Calculated properties

According to DFT (r2SCAN), CaPt(BO₃)₂ [R-3, No. 148] (for T = 600 K) has a single-grain lattice thermal conductivity κl (a axis, 100 nm grain) of 6.5 W/(m·K), an intragranular κ_lat along the b axis (grain size 100 nm) of 6.5 W/(m·K) and a grain-interior phonon thermal conductivity parallel to c at 100 nm grain size of 2.5 W/(m·K). At the DFT (r2SCAN) level, Na₂Cr₃Te₂Se₄ [C2/m, No. 12] shows a magnetic polarization J of 0.37 T and a spin polarization at the Fermi level of 55 %. According to DFT (r2SCAN), cherepanovite (rhodium monoarsenide) has a cell volume per atom of 15.6 Å3/atom. Measurements on it find a volume of 15.09 Å³/atom (diffraction). According to hybrid DFT (HSE06), NbAuAl₂ [P4/mmm, No. 123] has a lowest optical phonon frequency at Γ (imaginary shown as negative) of 79.40 cm-1.